Computed values

According to r2SCAN+rVV10, Cs₂I₆Pb (Fm3̄m, #225) has a volume of 44.3 Å³/atom.
According to r²SCAN, BeCoO₃ (R3m, #160) has a largest atomic moment of 0.54 μB, a magnetisation of 0.27 T, a size of the spin polarisation at Fermi level of 100 % and a lead of parallel spins over the best other order of 5 meV per magnetic atom.
According to r²SCAN, Na4Nb3SbO12 (R-3) has a net magnetic moment of 0.00 μB/atom.
According to HSE06, AsAuCa₂ (Fm3̄m, #225) has a computed least direct gap of 0.38 eV.
At the HSE06, with the vacuum from r2SCAN level, a (001) slab of La₄O₉S₃Ti₃ (P4/nmm, #129) (against: water) shows a surface ionisation energy by HSE06 of 6.53 eV and a surface electron affinity by HSE06 of 4.44 eV.
According to PBEsol, InGaAlP3 (P3m1) has a formation energy of -0.37 eV/atom.
At the LDA level, a 2D sheet of As₂Br₂HfZr (P2/m, #10) (2L) shows a density of states within about 0.2 eV of the Fermi level of 0.248 states/eV per atom.
According to HSE06@PBE, LiSbO3 (R-3) (on the lattice of LiBiO3) has a computed smallest direct gap of 3.952 eV.
At the r²SCAN level, AsMnPt (F4̄3m, #216) shows a density of 10.04 g/cm³, a cohesive energy of 4.43 eV/atom and a states at Fermi level of 0.29 per eV per atom.
According to r²SCAN, L12 GaPt₃ has a volume of 15.0 Å³/atom. As measured, GaPt3 (P4/mbm) has a volume of 14.76 Å³/atom (diffraction).
According to PBEsol, Cs₃H₄K (Pm3̄m, #221) has a formation energy of -0.18 eV/atom.
According to HSE06, RbLiTe (P63/mmc) has a computed least direct gap of 2.90 eV.
At the PBEsol level, rock salt BaSe (Fm3̄m, #225) (pressurized to 1.5 GPa) shows a bulk modulus of 47 GPa. When BaSe (Fm-3m) is measured, the bulk modulus is 43 GPa (high-pressure x-ray diffraction).
At the r²SCAN level, Al₂CuIr (P4/mmm, #123) shows a phonon-limited resistivity at 300 K of 10.4 μΩ cm.
At the PBE level, HfO₆Si₂ (C2/c, #15) shows a volume of 13.0 Å³/atom.
At the r²SCAN level, IRb₆Se (Amm2, #38) (wavelength: 633, thickness: 10) shows a least plasma energy over polarisations of 0.61 eV, a width of the clear window above the lowest plasmon of 1.18 eV, a reflectance at 633 nm of 8 %, a plasmonic quality −ε1/ε2 at 633 nm of 0.00, a lightness L* of 28 and a redness a* of 10.